{"formula": "bilayer with phosphorene on top of WS2", "xc": "r2SCAN+rVV10 with HSE06 band edges", "electron barrier from the lower sheet into the upper [eV]": -0.0174}
{"formula": "SrZn2GaSi", "sg": "I4mm", "xc": "HSE12s", "lowest optical phonon at the zone centre (negative if imaginary) [cm⁻¹]": 89.88}
{"formula": "Zn2Si", "sg": "Fm-3m", "case": "-2% biaxial strain in the (001) plane", "xc": "LDA", "lowest optical phonon at the zone centre (negative if imaginary) [cm⁻¹]": 130.8}
{"formula": "TaCuO3", "sg": "R-3", "measured": "TaCuO3 (R-3c): band gap = 2.23 eV (powder, diffuse reflectance)", "xc": "LDA+U", "calculated band gap [eV]": 2.3}
{"formula": "wolframite-type nickel(II) molybdate", "sg": "P2/c", "xc": "r²SCAN", "volume [Å³/atom]": 10}
{"formula": "Rh2CaSrGe2", "sg": "P4mm", "xc": "PET-OMat-S (machine-learned potential)", "volume [Å³/atom]": 22}
{"formula": "PtNi2Y2", "sg": "Immm", "xc": "r²SCAN", "colour CIELAB (L*)": 79, "colour CIELAB (a*)": 1, "colour CIELAB (b*)": -2, "colour CIELAB (C*)": 2}
{"formula": "copper indium selenide", "sg": "R3m", "case": "using the CuInS2 cell parameters", "measured": "unstrained CuInSe2 (tetragonal, I-42d): band gap = 1.01 eV (direct)", "xc": "r²SCAN", "calculated band gap [eV]": 0.0}
{"formula": "TaMn2Se6", "sg": "C2/m", "xc": "r2SCAN with spin–orbit coupling", "magnetic anisotropy constant [MJ/m³]": 0.11, "magnetic anisotropy energy [meV per magnetic atom]": 0.069, "magnetic hardness parameter": 0.93, "bound on the energy product [kJ/m³]": 32, "spin magnetisation [T]": 0.40}
{"formula": "Ni2NpSi2", "sg": "I4/mmm", "xc": "r²SCAN", "lowest plasmon [eV]": 17.47, "sunlight absorbed by an opaque piece [%]": 47, "daylight through a 10 nm film [%]": 35, "mean interband ε2 from 800 to 2500 nm": 30}
{"formula": "BaCdI4", "sg": "I41/amd", "xc": "r2SCAN+rVV10", "volume [Å³/atom]": 49}
{"formula": "Na2CuZnF6", "sg": "P21/c", "xc": "r²SCAN", "calculated least direct gap [eV]": 0.91}
{"formula": "ordered Ba0.5Ca2.5As2", "sg": "C2/m", "xc": "r2SCAN+rVV10", "energy above hull [meV/atom]": 107, "cohesive energy [eV/atom]": 3.85, "density [g/cm³]": 3.45}
{"formula": "TaNbIr2", "sg": "P4/mmm", "xc": "r²SCAN", "interband ε2 (3 eV)": 26, "interband ε2 (5 eV)": 13}
{"formula": "Sr2Ga7Ge", "sg": "P-4m2", "xc": "r²SCAN", "wavelength (dip in reflectance) [nm]": 520, "reflectance (dip in reflectance) [%]": 57}
{"formula": "CuZr2Si", "sg": "P2_1/m", "xc": "r²SCAN", "log moment slope with log volume": 0.86, "hydrostatic bulk modulus [GPa]": 138}
{"formula": "β-AlIn0.25Ga0.75O3/β-In0.25Ga1.75O3 heterojunction, strained to β-Ga2O3 (010)", "xc": "a dielectric-dependent hybrid with spin–orbit coupling", "electron barrier from the first layer into the second [eV]": -0.858, "calculated first layer's gap [eV]": 5.733, "calculated second layer's gap [eV]": 4.846}
{"formula": "orthorhombic BIBO", "xc": "r2SCAN with spin–orbit coupling", "valence spin splitting [meV]": 0.00, "conduction spin splitting [meV]": 190}
{"formula": "CdTl5Fe", "sg": "Ama2", "xc": "SevenNet-l3i5 (machine-learned potential)", "remark": "doubtful: it relaxed to a cell whose proportions differ from the given one's by over 8%", "volume [Å³/atom]": 28}
{"formula": "Mn5Sr5O13", "sg": "P4/m", "case": "neutral manganese-site vacancy (V_Mn), Wyckoff 4k, frac. coords. 0.1 0.69 0.5, μ_Mn at the Mn-rich limit", "xc": "r2SCAN+U", "formation energy [eV]": 5.8}
{"formula": "AlCdCuTe3", "sg": "Cm", "case": "electron carriers", "xc": "r2SCAN with spin–orbit coupling", "Seebeck coefficient at 900 K (doping 1e+18 per cm³) [μV/K]": -529, "Seebeck coefficient at 900 K (doping 1e+19 per cm³) [μV/K]": -353, "Seebeck coefficient at 900 K (doping 1e+20 per cm³) [μV/K]": -209, "Seebeck coefficient at 900 K (doping 1e+21 per cm³) [μV/K]": -77}
{"formula": "Ta3NaO8", "sg": "Ibam", "xc": "r²SCAN", "rms displacement at 298 K (Na, a) [Å]": 0.156, "rms displacement at 298 K (Na, b) [Å]": 0.122, "rms displacement at 298 K (Na, c) [Å]": 0.126, "rms displacement at 298 K (Ta, a) [Å]": 0.056, "rms displacement at 298 K (Ta, b) [Å]": 0.060, "rms displacement at 298 K (Ta, c) [Å]": 0.057}
{"formula": "IrRhHfY", "sg": "F-43m", "xc": "r²SCAN", "interband ε2 (3 eV)": 7.8, "interband ε2 (5 eV)": 11}
{"formula": "CoSb2O4(210) surface", "sg": "P4_2/m", "case": "terminated by a half layer of Co over SbO2", "xc": "r2SCAN+U", "moment within spheres of topmost atoms (Co) [μB]": 2.38}
{"formula": "AlNi6Si", "sg": "P4/mmm", "xc": "r²SCAN", "bulk modulus [GPa]": 220}
{"formula": "Ag7Y2", "sg": "Cmcm", "xc": "r²SCAN", "states at the Fermi level [per eV per atom]": 0.65}
{"formula": "HoLiO2", "sg": "P2_1/c", "xc": "r²SCAN", "mean phonon frequency (Li) [cm-1]": 390, "mean phonon frequency (Ho) [cm-1]": 147, "mean phonon frequency (O) [cm-1]": 402}
{"formula": "ZnCaTeO5", "sg": "C2/c", "xc": "r²SCAN", "volume [Å³/atom]": 13}
{"formula": "Fe2MnScC", "sg": "P4/mmm", "xc": "r²SCAN", "density of states within about 0.2 eV of the Fermi level [states/eV per atom]": 0.571, "spin polarisation near the Fermi level [%]": -13.36, "largest spin moment on one atom [μB]": 3.138}
{"formula": "CdCu2GeTeSe3", "sg": "Cm", "case": "cobalt on the copper site (Co_Cu), at the chemical potential limit most favorable to the defect", "xc": "r2SCAN+rVV10 with HSE06 band edges", "remark": "further charges may be stable", "formation energy with Fermi level in mid gap [eV]": 0.68}
{"formula": "NbZrAs", "sg": "I4/mmm", "case": "(001) biaxial strain, ε = -0.8%", "xc": "PBEsol", "calculated band gap [eV]": 0.0}
{"formula": "AgCoK2H6", "sg": "P-3m1", "xc": "r²SCAN", "volume [Å³/atom]": 14}